Calculated properties

Rh2SnAs (P21/c) by r2SCAN meta-GGA => average volume per atom 16.9 A^3/atom
MnDyCsBr₆ (P312) by r²SCAN+U+rVV10 => average volume per atom 38.5 A^3/atom
Al₂Cr₃NbC₂ (P3m1) by PET-OMat-S (machine-learned potential) => average volume per atom 12.1 A^3/atom
Bi₂Mn₂Ca (P-3m1) by r²SCAN+rVV10 => average volume per atom 27.7 A^3/atom
ordered CoSi₀.₅Ge₀.₅ (Pm), 4/4 SL by DFT (PBEsol) => average volume per atom 12.2 A^3/atom
TaLaN₂O (Fmm2) by HSE06 hybrid DFT => average volume per atom 13.1 A^3/atom
α-PbO2-type GeO₂ by rigid-ion Morse (force field) => average volume per atom 9.3 A^3/atom; vs measured: GeO2 (P42/mnm): volume = 9.20 Å³/atom (diffraction)
ordered AgInS₀.₅Te₁.₅ (C2) by HSE06 hybrid DFT => average volume per atom 31.6 A^3/atom
TaW3Rh2 (Cmmm) by DFT (PBEsol) => average volume per atom 15.2 A^3/atom
Mn₆La₄O₁₉ (I23) by r²SCAN+U => average volume per atom 11.7 A^3/atom
FeCuLuBaO₅ (P4mm), -0.75% uniaxial deformation along [110] by r2SCAN meta-GGA (remark: not the ground state) => average volume per atom 12.7 A^3/atom; vs measured: unstrained FeCuLuBaO5 (P4mm): volume = 12.58 Å³/atom (diffraction)
ZnSi₆₄ (P-43m) by r2SCAN meta-GGA => average volume per atom 20.0 A^3/atom
Ga3AlP4 (P-4m2), -1.5% biaxial strain in the (001) plane by BEEF-vdW => average volume per atom 20.6 A^3/atom
Mo₂AgSbO₈ (I-4) by r2SCAN meta-GGA => average volume per atom 12.9 A^3/atom
(Br5)(AsF6) (C2/c) by r²SCAN+rVV10 => average volume per atom 24.6 A^3/atom
ramanite-(Rb) (RbB₅O₆(OH)₄·2H₂O) by r²SCAN+rVV10 => average volume per atom 10.7 A^3/atom
TaHfC₂ (Pmmn), without spin polarization by r2SCAN meta-GGA => average volume per atom 11.7 A^3/atom
TlPd₅Se (P4/mmm) by r2SCAN meta-GGA => average volume per atom 16.9 A^3/atom
Al₆CoFeMn₄ (Amm2) by HSE06 hybrid DFT (remark: doubtful) => average volume per atom 14.2 A^3/atom
AlLuK₂O₄ (P2/m) by optB88-vdW => average volume per atom 13.6 A^3/atom
CuCoBa₄O₆ (C2/m) by PET-OMat-S (machine-learned potential) => average volume per atom 18.2 A^3/atom
Mn₅LaGe₃ (Cmcm) by r2SCAN meta-GGA => average volume per atom 18.0 A^3/atom
ScCm₂TaO₇ (Imma) by r2SCAN meta-GGA => average volume per atom 13.3 A^3/atom
CeSi (Pnma) by HSE06+D3 => average volume per atom 23.4 A^3/atom; vs measured: volume = 24.42 Å³/atom (diffraction)
Zn₂CdSb₂ (P-3m1) by r2SCAN meta-GGA => average volume per atom 24.1 A^3/atom
Ge-III, under biaxial strain of -1.5% in the (100) plane by DFT (PBEsol) => average volume per atom 19.9 A^3/atom; vs measured: unstrained Ge (P43212): volume = 20.45 Å³/atom (diffraction)
Ti₂ZnY₂S₇ (C2/m) by r2SCAN meta-GGA => average volume per atom 19.1 A^3/atom
Li₄YbB₂O₆ (Pnnm) by r2SCAN meta-GGA => average volume per atom 10.0 A^3/atom
Sn₂Zn₃RhLa₃ (P-62m) by PET-MAD-S 1.6 (machine-learned potential) => average volume per atom 24.2 A^3/atom
AlPtTi (P-62c) by r2SCAN meta-GGA => average volume per atom 15.8 A^3/atom
GdFeSb3 (Pbcm) by r2SCAN meta-GGA => average volume per atom 24.1 A^3/atom; vs measured: volume = 23.07 Å³/atom (298 K, diffraction)
Ga₂Au₂Sb (P6₃/mmc) by r2SCAN meta-GGA => average volume per atom 21.0 A^3/atom